DFT results

Cs$_2$Te$_3$ [Cmc2$_1$, no. 36] by HSE06 + SOC -> intrinsic thermopower at 600 K -678 uV/K, intrinsic thermopower at 900 K -499 uV/K
α-Ba$_2$ZrF$_8$, (100) surface, terminated by Ba over 2 F, from the bulk band edges by HSE06 hybrid DFT -> surface ionisation energy 8.90 eV
Y$_5$Ru [P4/mmm, no. 123] by r2SCAN meta-GGA -> average volume per atom 29.0 Å^3/atom
Im-3m Ta(111) on R-3c AlF3(0001), fit 4 by r2SCAN+rVV10 (remark: this method failed a lab check: work of separation) -> ideal work of separation (W$_{sep}$) 1.78 J/m2
Cs2NaAl3F12 [R-3m], (01-12) surface, ending in half a plane of F over Cs, from the bulk band edges by r2SCAN meta-GGA -> surface ionisation energy 8.72 eV
Te$_2$SeO$_7$ [Pmn2$_1$, no. 31], electron transport by r2SCAN + SOC -> absolute Seebeck coefficient S(T = 300 K) at doping level N = 1e+18 cm⁻³ -654 uV/K, absolute Seebeck coefficient S(T = 300 K) at doping level N = 1e+19 cm⁻³ -457 uV/K, absolute Seebeck coefficient S(T = 300 K) at doping level N = 1e+20 cm⁻³ -265 uV/K, absolute Seebeck coefficient S(T = 300 K) at doping level N = 1e+21 cm⁻³ -102 uV/K
Na$_2$W$_2$O$_7$ [Cmce, no. 64] by r2SCAN0 -> ε$_∞$ 2.89
RbLi2SbBr6 [No. 148], -1.6% biaxial strain in the (0001) plane by vdW-DF-cx -> lowest zone-center optical phonon frequency (negative if imaginary) 41.12 1/cm
amorphous Ta2O5, S on O's site by HSE06 hybrid DFT (remark: this method missed its lab check; a learned potential made the glass) -> standard deviation of the vertical +1 → 0 trap level above the valence band edge, taken over sites 0.34 eV, standard deviation of the vertical 0 → +1 trap level above the valence band edge, taken over sites 0.26 eV, standard deviation of the vertical -1 → 0 trap level above the valence band edge, taken over sites 0.31 eV
SrAuSb [P$\bar{6}$m2, no. 187] by r2SCAN+rVV10 -> Au 5d electron count per atom (filled states) 9.8, occupied Au 5d band centre relative to E$_F$ -5.11 eV, Sb 5s electron count per atom (filled states) 1.7, occupied Sb 5s band centre relative to E$_F$ -9.77 eV, Sb 5p electron count per atom (filled states) 4.4, occupied Sb 5p band centre relative to E$_F$ -2.89 eV
CsInBiH [P3m1, no. 156] by r2SCAN+rVV10 -> average volume per atom 32.6 Å^3/atom
BaPdPt$_2$Ga$_4$ [R$\bar{3}$m, no. 166] by r2SCAN meta-GGA -> Ga 4s electron count per atom (filled states) 1.2, occupied Ga 4s band centre relative to E$_F$ -6.58 eV, Ga 4p electron count per atom (filled states) 2.2, occupied Ga 4p band centre relative to E$_F$ -3.76 eV
telluronevskite (Bi$_3$TeSe$_2$) by r2SCAN+rVV10 -> Im ε$_{inter}$ at ħω = 3 eV 30, Im ε$_{inter}$ at ħω = 5 eV 3.3
Ca$_4$Tl$_3$Sn [P4/mmm, no. 123], partner: GaN(10-10) by DFT (PBEsol) -> interfacial adhesion work W$_{adh}$ with GaN(10$\bar{1}$0) (GGA-PBEsol) 1.78 J/m2, W$_{ad}$/W$_{coh}$ with GaN(10$\bar{1}$0) (PBEsol) 1.38, PBEsol-calculated interface energy on a GaN(10$\bar{1}$0) substrate 0.64 J/m2
SrO (110)–K (110) interface by r2SCAN+rVV10 -> equilibrium interface separation d$_{eq}$ 2.15 Å
V$_3$MnRu$_4$ [Pmmm, no. 47] by r2SCAN meta-GGA -> elastic tensor component C$_{11}$ 390 GPa, elastic tensor component C$_{12}$ 182 GPa, elastic tensor component C$_{13}$ 187 GPa, elastic tensor component C$_{22}$ 383 GPa, elastic tensor component C$_{23}$ 156 GPa, elastic tensor component C$_{33}$ 408 GPa
Cu$_2$InGaTe$_2$Se$_2$ [C2, no. 5], (110) surface, terminated by Cu over Se, from the bulk band edges by r2SCAN+rVV10 -> surface electron affinity 4.60 eV
NaGe$_2$N$_3$ [Cmc2$_1$, no. 36], temp. 600 K by r2SCAN meta-GGA -> lattice thermal conductivity 13 W/m-K, lattice thermal conductivity without isotope scattering 13 W/m-K, lattice thermal conductivity at a grain size of 100 nm 7.7 W/m-K, lattice thermal diffusivity α$_L$ 4.3 mm²/s, heat capacity at constant volume (C$_v$) 3.06 MJ/(m³ K), heat-capacity-weighted phonon–phonon linewidth in per cent of frequency 1.7
KBaFeWO$_5$F [C2, no. 5], temperature: 300 by r2SCAN+U (remark: without scattering by spins) -> largest eigenvalue of κ$_{lat}$ (r2SCAN+U, phonon BTE, T = 300 K) 3.78 W/m-K, directionally averaged isotopically pure lattice thermal conductivity κ$_{lat}$ at 300 K from the Boltzmann transport equation with r²SCAN+U 3.10 W/m-K, lattice thermal conductivity along the a axis at 300 K from the Boltzmann transport equation with r2SCAN+U 3.77 W/m-K, r2SCAN+U phonon thermal conductivity in the b direction at 300 K from the Boltzmann transport equation 2.42 W/m-K, r²SCAN+U Boltzmann transport lattice thermal conductivity κ$_{lat}$ along [001] at 300 K 3.36 W/m-K
Zr$_4$NiSn [P4/mcc, no. 124] by r2SCAN meta-GGA -> ρλ along the worst axis 24.9 ×10⁻¹⁶ Ω m², spin polarization of the current 8 %
Ba$_2$AuGa$_7$ [P$\bar{4}$m2, no. 115] by r2SCAN meta-GGA -> principal EFG component V$_{zz}$ at the Ba site -3.28 ×10²¹ V/m², electric field gradient asymmetry η at the barium nucleus 0.48, magnitude of the Ba quadrupole coupling constant 18.7 MHz, highest Ba NQR frequency 9.71 MHz
CsSCN [Pnma], Cl on S's site by DD-RSH-CAM -> charge-state transition level (+1/-1) referenced to the VBM 2.75 eV, charge-state transition level (+1/-1) under the CBM 4.57 eV
LiTlCeSe3 [P21/m] by r2SCAN+rVV10 -> nearest-neighbour bond length d(Li–Se) 2.53 Å, nearest-neighbour bond length d(Ce–Se) 2.76 Å, nearest-neighbour bond length d(Tl–Se) 3.33 Å
Nd$_5$Ni$_6$In$_{11}$ [Cmmm, no. 65] by r2SCAN meta-GGA (remark: metallic, and in good metals electrons carry most of the heat) -> Pugh's ductility index (B/G) 1.92, compressional wave velocity 4.16 km s⁻¹, transverse elastic wave velocity v$_t$ 2.31 km s⁻¹, average speed of sound 2.57 km s⁻¹, characteristic Debye temperature Θ 276 K, κ$_{min}$ 0.64 W/m-K
tetragonal Au1 N1 Ti2 Zr1 [P4/mmm, No. 123] by r2SCAN meta-GGA -> total magnetic moment per atom 0.00 Bohr magnetons per atom
Ga$_4$Al$_3$As$_7$ [C2, no. 5], C2-ordered, unlike-pair fraction 48% by SevenNet-0+D3(BJ) (machine-learned potential) -> average volume per atom 22.8 Å^3/atom
NaLiPuCl$_5$ [C2/c, no. 15] by r2SCAN+rVV10 -> energy offset ΔE to the next same-spin valence band 0.00 eV, energy separation between the spin-up and spin-down valence-band maxima 2.54 eV
Na$_2$CaZrSi$_2$O$_7$F$_2$ [P2$_1$/c, no. 14], Li at the Ca position by DD-RSH-CAM (remark: further charges may be stable) -> charge-state transition level (0/-1) referenced to the VBM 3.22 eV, charge-state transition level (0/-1) under the CBM 6.26 eV
LaIr$_3$ [R$\bar{3}$m, no. 166] by r2SCAN+rVV10 -> lattice parameter along the a axis 5.367 Å, c lattice constant 26.462 Å; vs expt.: a = 5.32, c = 26.34 Å (rhombohedral PuNi3 type, hexagonal setting, diffraction)
NH$_4$WCl$_6$ [C2/c, no. 15] by r2SCAN+U+rVV10 shifted to the HSE06 gap -> long-wavelength index of refraction 2.13, ε$_∞$ 4.53, real refractive index (589 nm) 2.42, long-wavelength refractive-index anisotropy 0.087, birefringence at 589 nm 0.177, E$_{onset}$ (direct absorption, α = 1/μm) 1.50 eV
GeO2 [I-4m2], at 600 K by r2SCAN meta-GGA -> heat capacity at constant volume (C$_v$) 2.16 MJ/(m³ K)
NaLaTi2O6 [Pmn21] by r2SCAN meta-GGA -> convex hull distance ΔE$_{hull}$ 23 meV/atom, atomisation energy per atom 6.46 eV per atom, ρ$_{calc}$ 5.09 g/cm^3